Calculations on TaNi2TeSe [Pnma, #62] with r²SCAN+rVV10 yield a bulk modulus of 56 GPa. Calculations on the (10-11) KYO2 surface [R-3m, #166] (top layer half a plane of K, then O) with DFT (r2SCAN) yield an outer atoms move out from slab middle (K) of 0.27 Å. Calculations on Co3NiB4 [Pm, #6] with DFT (r2SCAN) yield an electrons per atom (filled shells, Co 3d) of 7.8, a band centre from the Fermi level (filled shells, Co 3d) of -2.59 eV, an electrons per atom (filled shells, Ni 3d) of 8.7, a band centre from the Fermi level (filled shells, Ni 3d) of -3.14 eV, an electrons per atom (filled shells, B 2p) of 2.7 and a band centre from the Fermi level (filled shells, B 2p) of -6.09 eV. With DFT (r2SCAN), we obtain for ZrTi2Al4 [I4/mmm] a magnetic moment of 0.00 μB per atom. Calculations on NdMg2Ni9 [R-3m, #166] with DFT (r2SCAN) yield a volume of 13.3 Å³ per atom. Calculations on CuCo4GaS8 [F-43m, #216] with DFT (r2SCAN) yield a largest shear thickness coupling k2 of 0.1 %, a largest clamped film e31f of 0.08 C/m² and a largest harvesting figure of 0.06 GPa. With r²SCAN+rVV10, we obtain for C15H10N2OS [P-1] a hole mass (at 17° from c) of 1.8 m_e, a hole mass (at 22° from a) of 6.1 m_e and a hole mass (at 6° from the normal to the ac plane) of 31 m_e. With r²SCAN+U, we obtain for MgMn5Ti(PO4)6 [P1, #1] a mean Bader charge (Mg) of 1.78 e, a mean Bader charge (Mn) of 1.76 e, a mean Bader charge (Ti) of 2.48 e, a mean Bader charge (P) of 3.89 e and a mean Bader charge (O) of -1.52 e. With r²SCAN+rVV10, we obtain for Au2GeV2Se4 [P2_1/c, #14] a formation energy of -0.52 eV per atom. Calculations on Cs2TlI3 [Immm, #71] with r²SCAN+rVV10 shifted to the HSE06 gap yield an onset of direct absorption at 1 per μm of 4.14 eV, a computed onset above band gap of 0.01 eV, an onset of direct absorption at 10 per μm of 4.16 eV, a direct absorption at 589 nm of 0.00 per μm and an efficiency of an ideal solar cell 0.5 μm thick by direct absorption of 0.0 %. With DFT (r2SCAN), we obtain for V6RhAu [Pm-3, #200] a field gradient Vzz (V) of -1.56 ×10²¹ V/m², a field gradient's asymmetry (V) of 0.04, a quadrupole coupling size (V) of 1.96 MHz, a highest NQR line (V) of 0.420 MHz, a field gradient Vzz (Rh) of 0.69 ×10²¹ V/m² and a field gradient's asymmetry (Rh) of 0.43. With DFT (r2SCAN), we obtain for RbNa(BF4)2 [R-3m, #166] an electrons per atom (filled shells, Rb 4p) of 6.0, a band centre from the valence band top (filled shells, Rb 4p) of -5.84 eV, an electrons per atom (filled shells, B 2p) of 0.8, a band centre from the valence band top (filled shells, B 2p) of -3.97 eV, an electrons per atom (filled shells, F 2p) of 5.6 and a band centre from the valence band top (filled shells, F 2p) of -1.76 eV. Calculations on Ac3Zn2MnO9 [P-3m1, #164] with r²SCAN+U yield a formation energy of -2.77 eV per atom. Calculations on K2LiAlBi2 [Ibam, #72] with r²SCAN+rVV10 yield a shear modulus of 13.4 GPa, a Young's modulus of 33.5 GPa, a Poisson ratio of 0.25, a density of 4.70 g/cm³, a hydrostatic bulk modulus of 22.0 GPa and a universal anisotropy index of 0.48. With DFT (r2SCAN), we obtain for Nb3Pt2 [P6_3/mmc, #194] a volume of 19.3 Å³ per atom. With Stillinger-Weber (force field), we obtain for cadmoselite (CdSe) a volume of 27.7 Å³ per atom. In experiments on CdSe (P63mc), the volume is 28.05 Å³/atom (diffraction). Calculations on SiSeBr [P2/m, #10] with r²SCAN+rVV10 shifted to the HSE06 gap yield a refractive index at long wavelengths of 2.19, an electronic permittivity of 4.78, a refractive index at 589 nm of 2.29, a birefringence at long wavelengths of 0.263, a birefringence at 589 nm of 0.303 and a Abbe number of 16. With r²SCAN with HSE06 band edges, we obtain for crystalline Zr3TaN4 on amorphous ZrO2 with 4.5 O/nm² between them (remark: a learned potential made the glass; doubtful) a hole barrier of 3.764 eV. With DFT (r2SCAN), we obtain for ScPd2Ga2 [Pmmn, #59] a states at the Fermi level per eV per atom of its element (Sc 3d) of 0.92, a states at the Fermi level per eV per atom of its element (Pd 4d) of 0.25, a states at the Fermi level per eV per atom of its element (Ga 4s) of 0.057 and a states at the Fermi level per eV per atom of its element (Ga 4p) of 0.41. Calculations on a Ga-on-Sb antisite in zinc-blende GaSb with r²SCAN+rVV10 with HSE06 band edges (remark: further charges may be stable) yield a transition level above valence band (0/-1) of 0.12 eV, a transition level below conduction band (0/-1) of 0.75 eV, a transition level above valence band (-1/-2) of 0.27 eV and a transition level below conduction band (-1/-2) of 0.61 eV. With r²SCAN+rVV10, we obtain for CsHTe [Amm2, #38] a computed least direct gap of 1.11 eV and a computed band gap with spin-orbit coupling of 0.66 eV. With DFT (r2SCAN), we obtain for BaSrAl2F10 [C2, #5] a volume of 15.4 Å³ per atom. Calculations on Sr2EuCu3O7 [Pmmm, #47] with DFT (r2SCAN) yield a density of 6.39 g/cm³, an energy above competing phases of 8 meV/atom, a cohesive energy of 4.82 eV/atom and a states at Fermi level of 0.20 per eV per atom. With r²SCAN+rVV10, we obtain for BaLa4Se6 [Cmcm, #63] a volume of 30.7 Å³ per atom. Calculations on CsCuNpS3 [Cmcm, #63] with r²SCAN+rVV10 yield a rms displacement along one axis at 298 K (Cs) of 0.131 Å, a rms displacement along one axis at 298 K (Cu) of 0.111 Å, a rms displacement along one axis at 298 K (Np) of 0.082 Å and a rms displacement along one axis at 298 K (S) of 0.096 Å. Calculations on Ga2AlNP2 [Imm2, #44] with r²SCANh yield a computed smallest direct gap of 1.258 eV. Calculations on TbCoSi [P4/nmm, #129] with DFT (r2SCAN) yield an absorption of a small sphere in water (400 to 700 nm) of 18 μm²/μm³ and an absorption of a small sphere in water (700 to 1350 nm) of 6.8 μm²/μm³. With MACE-MPA-0 (machine-learned potential), we obtain for RhIr2Mg3 [P4/mmm, #123] (keeping the RhNi2Mg3 lattice) a lowest optical phonon at the zone centre (negative if imaginary) of 89.83 cm⁻¹. Calculations on MnTeI [Pmmn, #59] with hybrid DFT (HSE06) yield a computed gap of one spin of 1.97 eV. With r²SCAN with HSE06 band edges, we obtain for Pt5Ga3 in contact with GaN(000-1) (remark: this method failed its lab check) an electron barrier of 1.14 eV and a hole barrier of 2.01 eV. Calculations on BiBSe3O9 [P2_1/c, #14] with DFT (r2SCAN) yield a distance to the next valence band of 0.00 eV. Calculations on diffusion of interstitial La in Si [Fd-3m, #227] (diamond-cubic, triply positive) with DFT (r2SCAN) (remark: At the highest saddle the closed shell isn't the lowest electronic state; If the spin changes on the way, to 2 unpaired electrons, the barrier in r2SCAN could be as low as 0.94 eV; If the spin changes on the way, to 2 unpaired electrons, the barrier in HSE06 could be as low as 1.17 eV) yield a migration barrier (in all three dimensions) of 1.08 eV.